Simulation summary

1. AgCuCdSiSe4 (space group I-4), Ag on Cd's site, in the growth that favours it most: r²SCAN with HSE06 band edges formation energy with Fermi level at valence band top (charge 0) 0.77 eV, formation energy with Fermi level at valence band top (charge -1) 0.87 eV
2. Ba3Zr2O7 (space group I4/mmm), interstitial Zr: r²SCAN with HSE06 band edges (remark: further charges may be stable) emission width at 300 K (hole capture at charge +3) 0.67 eV
3. YPd6Al (space group P4/mmm): r²SCAN+rVV10 density of states within about 0.2 eV of the Fermi level 0.663 states/eV per atom
4. Cd4Te3Se (space group P-43m), Se on Cd's site: HSE06 transition level above valence band (+1/0) 0.20 eV, transition level below conduction band (+1/0) 1.24 eV
5. Ca2NpF8 (space group I4/mmm): r²SCAN+U formation energy -4.09 eV per atom
6. Pm-3m TiRe(111) on R-3 MgTiO3(0001): r²SCAN+rVV10 (remark: this method failed a lab check: work of separation) work of separation 1.60 J/m²
7. Tl2CdZnBr6 (space group P1): r²SCAN+rVV10 mean Bader basin volume (Tl) 32.3 Å³, mean Bader basin volume (Cd) 18.9 Å³, mean Bader basin volume (Zn) 13.4 Å³, mean Bader basin volume (Br) 36.5 Å³
8. Sr2CoF6 (space group P21/c): r²SCAN+U mean spins with what they induce (Co) 3 μB
9. RbLi4Cu3F12 (space group Im-3): r2SCAN field gradient's asymmetry (Cu) 0.00, quadrupole coupling size (Cu) 92.4 MHz, highest NQR line (Cu) 46.2 MHz, field gradient Vzz (F) 12.0 ×10²¹ V/m², field gradient's asymmetry (F) 0.31
10. CaIr2Ge2 (space group I4/mmm), free carriers (electrons): r²SCAN+SOC (remark: The undoped crystal's own electrons and holes change the coefficient by 10 μV/K or more up to 10²¹ per cm³ at 300 K, up to 10²¹ at 600 K and up to 10²¹ at 900 K, and the second set's often at heavier doping and lower temperature too. Those values hang on the overlap, and on giving electrons and holes the same relaxation time) Seebeck coefficient at 900 K (doping 1e+18 per cm³) -2 μV/K, Seebeck coefficient at 900 K (doping 1e+19 per cm³) -2 μV/K, Seebeck coefficient at 900 K (doping 1e+20 per cm³) -2 μV/K, Seebeck coefficient at 900 K (doping 1e+21 per cm³) -2 μV/K
11. Co5Pd4Ni (space group P3m1), -1% uniaxial strain along [1-100]: PET-OMat-S (machine-learned potential) volume 12.8 Å³ per atom
12. Ti2V3C4 (space group C2/m): HISS volume 9.9 Å³ per atom
13. KGdGeS4 (space group P2_1): r²SCAN+rVV10 highest phonon frequency 445 cm-1, highest longitudinal phonon frequency at gamma 443 cm-1, mean phonon frequency 194 cm-1, Debye temperature of the mean phonon frequency 372 K, widest phonon gap 90 cm-1, zero point energy 36.0 meV/atom
14. CuNiS2 (space group Pmn2_1): r2SCAN daylight through a 10 nm film 36 %, width of hyperbolic range 0.08 eV, mean interband ε2 from 800 to 2500 nm 29
15. RbGaTe2 (space group I-42d): DD-RSH-CAM computed band gap by DD-RSH-CAM 2.59 eV
16. InAlP2 (space group P3m1), +3% biaxial strain in the (0001) plane: GFN1-xTB (tight binding) volume 24.8 Å³ per atom
17. Ba3Fe2RhO9 (space group P6_3mc): r²SCAN+U site moments (Rh) 1.17 μB
18. SbSeI (space group P6_3mc): HSE06+D3(BJ) computed band gap 1.58 eV; vs experiment: SbSeI (Pnma): band gap = 1.7 eV (powder, diffuse reflectance)
19. Cs7O (space group P-6m2): r2SCAN bulk modulus 2 GPa
20. Cs2Cu2MgZnTe4 (space group C222): HSEsol magnetic moment 0.00 μB per atom
21. CrAmCmHfO6 (space group F-43m): HSE06 sizes of the largest moments within atomic spheres (Cm) 6.78 μB, sizes of the largest moments within atomic spheres (Am) 6.52 μB, sizes of the largest moments within atomic spheres (Cr) 2.37 μB
22. Na2Se2O7 (space group P-1): r2SCAN distance to the next valence band 0.04 eV
23. Co2MnAl (space group Fm-3m), (110) surface, Co2MnAl-terminated, with Co2MnAl beneath: r2SCAN surface energy 2.36 J/m²
24. stannite Cu2HgSiTe4 (space group I-42m), +2% uniaxial strain along [100]: PBEsol (remark: doubtful: the gap is so narrow that the bands may be crossed or inverted) computed smallest direct gap 0.018 eV
25. KPbF3 (space group Pm-3m): PBEsol+D3 hole mass (harmonic mean over directions) 0.313 m_e, shear modulus (Hill average) 13.04 GPa, Young's modulus (Hill average) 36.07 GPa, elastic constant C11 121.1 GPa, elastic constant C12 16.62 GPa
26. Sc3Zr4Tc16Zn (space group P3m1): PBEsol density 9.02 g/cm³, energy above competing phases 36 meV/atom, states at Fermi level 1.10 per eV per atom
27. NaMgF3 (010) [Pnma] covered by HfO2 (100) [P4_2/nmc]: r²SCAN+rVV10 work of separation 1.37 J/m², shortest distance across 2.06 Å, interface dipole 0.07 eV
28. CrSbO4 (space group I4_1md): r²SCAN+U shifted to the HSE06 gap onset of direct absorption at 1 per μm 4.13 eV, computed onset above band gap 1.37 eV, onset of direct absorption at 10 per μm 5.28 eV, direct absorption at 589 nm 0.00 per μm, efficiency of an ideal solar cell 0.5 μm thick by direct absorption 0.3 %
29. AlB2-type MnB2: r²SCAN+DMFT at 600 K with a fixed double counting magnetic ions' share of the states at the poorer edge of the gap by DMFT, taken as 0 if there is no gap or a wide band sets it 0.00 %
30. InAl5As4Bi2 (space group P3m1): r2SCAN volume 26.6 Å³ per atom
31. CaNiCu11 (space group C2/m): r2SCAN shear modulus 48.4 GPa, Young's modulus 129 GPa, Poisson ratio 0.33, density 7.93 g/cm³, hydrostatic bulk modulus 128 GPa, universal anisotropy index 0.55
32. Na2YScS4 (space group P2/m): r2SCAN electron density of states mass 1.2 m_e, effective density of conduction states at 300 K 3.2e+19 per cm³, distance to the next conduction band 0.08 eV, hole mass 0.88 m_e, hole density of states mass 1.6 m_e, effective density of valence states at 300 K 4.9e+19 per cm³